Computed values

compound	symmetry	measured	functional	heat capacity at constant pressure at 300 K by a learned potential [J/(mol K)]
TiTa$_2$Re	No. 225	-	PET-OMAD, quasi-harmonic to first order, at constant pressure (on a structure that the potential relaxed and DFT didn't)	96.0
Ir$_3$Zn$_2$Ge	No. 164	-	a learned potential, quasi-harmonic to first order, at constant pressure, on a structure that the potential relaxed and DFT didn't	144.6
NaNbSe$_2$	No. 194	-	PET-OMAD, quasi-harmonic to first order, at constant pressure (on a structure that the potential relaxed and DFT didn't)	94.8
beta-manganese(IV) oxide (MnO2)	No. 136	heat capacity = 54.09 J/(mol K) (298.15 K, evaluated compilation)	a learned potential, quasi-harmonic to first order, at constant pressure, on a structure that the potential relaxed and DFT didn't	52.8
Nb$_5$Ga$_3$B	No. 193	-	a learned potential, quasi-harmonic to first order, at constant pressure, on a structure that the potential relaxed and DFT didn't	202.5
Dy$_3$Hg$_3$Sn$_2$	No. 63	-	a learned potential, quasi-harmonic to first order, at constant pressure, on a structure that the potential relaxed and DFT didn't	201.6
Co2O3	R-3c	-	PET-OMAD, quasi-harmonic to first order, at constant pressure (on a structure that the potential relaxed and DFT didn't)	84.5
ScZrGe$_2$	No. 63	-	a learned potential, quasi-harmonic to first order, at constant pressure, on a structure that the potential relaxed and DFT didn't	94.0
NiP$_3$ (nickel triphosphide)	No. 204	-	a learned potential, quasi-harmonic to first order, at constant pressure, on a structure that the potential relaxed and DFT didn't	84.4
MgPd$_3$H	No. 221	-	PET-OMAD, quasi-harmonic to first order, at constant pressure, on a structure that the potential relaxed and DFT didn't	112.5
Li4MnZr2Br12	P-31m	-	a learned potential, quasi-harmonic to first order, at constant pressure, on a structure that the potential relaxed and DFT didn't	484
MgRh5Zn2B2	P4/mbm	-	a learned potential, quasi-harmonic to first order, at constant pressure, on a structure that the potential relaxed and DFT didn't	223
TiNb$_2$Ge$_2$	No. 127	-	a learned potential, quasi-harmonic to first order, at constant pressure, on a structure that the potential relaxed and DFT didn't	115.5
ErAlWO6	P312	-	PET-OMat, quasi-harmonic to first order, at constant pressure (on a structure that the potential relaxed and DFT didn't)	166.5
La$_5$Pt$_3$Al$_2$	No. 199	-	a learned potential, quasi-harmonic to first order, at constant pressure, on a structure that the potential relaxed and DFT didn't	245
CdIn2S4	I-4	CdIn2S4 (Fd-3m): heat capacity = 166.8 J/(mol K) (300 K)	PET-OMAD, quasi-harmonic to first order, at constant pressure (on a structure that the potential relaxed and DFT didn't)	161.0
BaCu$_2$Ge$_2$O$_7$	No. 62	-	a learned potential, quasi-harmonic to first order, at constant pressure, on a structure that the potential relaxed and DFT didn't	226
Ni3Zn3Si4	Im-3m	-	a learned potential, quasi-harmonic to first order, at constant pressure, on a structure that the potential relaxed and DFT didn't	229
Zr$_3$Ta$_2$Ir$_3$S	No. 193	-	a learned potential, quasi-harmonic to first order, at constant pressure, on a structure that the potential relaxed and DFT didn't	214.2
TbTeBr	No. 62	-	a learned potential, quasi-harmonic to first order, at constant pressure, on a structure that the potential relaxed and DFT didn't	74.7
NdRe$_2$B$_2$	No. 70	-	PET-OMat, quasi-harmonic to first order, at constant pressure (on a structure that the potential relaxed and DFT didn't)	103.5
Zr$_5$Bi$_3$As	No. 193	-	a learned potential, quasi-harmonic to first order, at constant pressure, on a structure that the potential relaxed and DFT didn't	219.6
PaOsSb	No. 216	-	PET-MAD, quasi-harmonic to first order, at constant pressure (on a structure that the potential relaxed and DFT didn't)	74.4
BaBiO2Cl	Cmcm	-	PET-OMAD, quasi-harmonic to first order, at constant pressure (on a structure that the potential relaxed and DFT didn't)	117.0
TbTl$_7$	No. 225	-	a learned potential, quasi-harmonic to first order, at constant pressure, on a structure that the potential relaxed and DFT didn't	208.8
Li$_2$Tm$_2$Ag$_4$Zn	No. 12	-	a learned potential, quasi-harmonic to first order, at constant pressure, on a structure that the potential relaxed and DFT didn't	218.7
NbOsSb	No. 216	-	PET-OMAD, quasi-harmonic to first order, at constant pressure (on a structure that the potential relaxed and DFT didn't)	71.4
MgPd$_6$HgB	No. 216	-	a learned potential, quasi-harmonic to first order, at constant pressure, on a structure that the potential relaxed and DFT didn't	209.7
LiLa$_3$Sb$_2$Te$_2$	No. 123	-	a learned potential, quasi-harmonic to first order, at constant pressure, on a structure that the potential relaxed and DFT didn't	197.6
Zr$_4$AsTe$_3$	No. 187	-	PET-OMat, quasi-harmonic to first order, at constant pressure (on a structure that the potential relaxed and DFT didn't)	192.0
Cs$_4$Sb$_2$S$_5$	No. 5	-	a learned potential, quasi-harmonic to first order, at constant pressure, on a structure that the potential relaxed and DFT didn't	268
Ca$_3$PdAu$_2$Zn$_3$	No. 189	-	PET-OMAD, quasi-harmonic to first order, at constant pressure (on a structure that the potential relaxed and DFT didn't)	224.1